DFT results

Pd₃Pb₂S₂ (space group R3̄m) by DFT-r2SCAN -> E_form -0.48 eV atom⁻¹
BaPdPb₃ (space group I4mm) by DFT-r2SCAN -> mass density 9.56 g/cm3, E_coh per atom 3.48 eV atom⁻¹, total DOS at the Fermi energy 0.35 per eV per atom
NiTeSe (space group P2₁/c) by DFT-r2SCAN -> magnetic moment per atom 0.00 Bohr magnetons per atom
Ba₄MgRh₆Sb₆ (space group Im3̄m) by a learned potential, quasi-harmonic to first order, on a structure that the potential relaxed and DFT didn't -> MLIP-predicted c-axis CTE at 300 K 12.3 ×10⁻⁶ K⁻¹
Sr₂CoMnO₅ (space group Ima2) by DFT-r2SCAN -> mass density 5.19 g/cm3, decomposition energy ΔE_d (compound minus competing phases) 40 meV/atom, E_coh per atom 5.24 eV atom⁻¹
AgGaSiTe₄ (space group I4̄) by r²SCAN+rVV10 -> atomic volume 30.2 Å^3/atom
SrZn2P2 (space group P-3m1) by DFT-r2SCAN -> electron band mass 0.34 m_e
LiMgIr₂ (space group Fm3̄m) by PBE, from the Fermi surface -> direction-averaged plasma frequency 8.09 eV
V2TaAsS6 (space group Cm), sheet, 2 layers by PBE+D3(BJ) -> cleavage energy 0.60 J m-2
cubic SrF2 (space group Fm-3m) by DFT-PBE -> lowest zone-center optical phonon frequency (negative if imaginary) 195.3 cm-1, relative permittivity ε_r (electronic contribution, averaged over directions) 2.215, directionally averaged long-wavelength refractive index 1.488, Δn (n_e − n_o) 0.000 [experimental value: electronic permittivity 2.07 (on a single crystal), refractive index 1.429 (at 2000 nm)]
TiO2 (space group P3121) by HSEsol -> theoretical lowest direct band-gap energy E_dir 5.117 eV [experimental value: TiO2 (anatase, I41/amd): smallest direct gap 3.5 eV]
SiBiPo3 (space group R-3) by r²SCAN+rVV10 -> atomic volume 35.4 Å^3/atom
ThNF (0001) (space group R3̄m) by HSE06, with the vacuum from r²SCAN+rVV10 -> surface HSE06 ionisation potential (IP) 4.61 eV, depth of the HSE06 conduction band minimum below the vacuum level 1.32 eV
LuZnAsO (space group R3̄m) by DFT-r2SCAN -> E_form -1.96 eV atom⁻¹
Ta₄VSi₃ (space group I4/mcm), spin-paired calculation by DFT-PBE -> E_form -0.60 eV atom⁻¹
Zr2MoTc (space group Fm-3m) by anisotropic Eliashberg theory in r²SCAN -> superconducting transition temperature from anisotropic Eliashberg theory with the r2SCAN functional 6.9 K